[r2SCAN] triclinic CrWI2Cl4 (P-1): formation energy = -0.91 eV per atom
[PBEsol] hexagonal tantalum hafnium nitride TaHf2N3 (P-6m2): formation energy = -1.42 eV per atom
[r²SCAN+rVV10] KPa(BO3)2 (R-3): formation energy = -3.01 eV per atom
[r²SCAN+rVV10] Ca12SbCl27 (R-3): formation energy = -2.55 eV per atom
[HSE06] tetragonal SrTa2O6 (strontium metatantalate) (P4/mmm): formation energy = -3.10 eV per atom
[PBEsol] B2 PdCu: formation energy = -0.10 eV per atom [expt.: formation enthalpy = -25.3 kJ/mol]
[PBE] hexagonal lanthanum beryllium silicide LaBeSi (P-6m2): formation energy = -0.55 eV per atom
[r2SCAN] rhombohedral ytterbium tin fluoride Yb2SnF6 (R-3m): formation energy = -3.58 eV per atom
[r2SCAN] triclinic beryllium niobium vanadium nitride Be6Nb2VN9 (P1): formation energy = -1.09 eV per atom
[r2SCAN] tetragonal yttrium ruthenium silicide YRuSi (P4/nmm): formation energy = -0.89 eV per atom
[PBE] trigonal lithium tin arsenide Li8SnAs (P-3m1), non-spin-polarized: formation energy = -0.41 eV per atom
[r2SCAN] orthorhombic hafnium iron carbide HfFeC2 (Amm2): formation energy = -0.15 eV per atom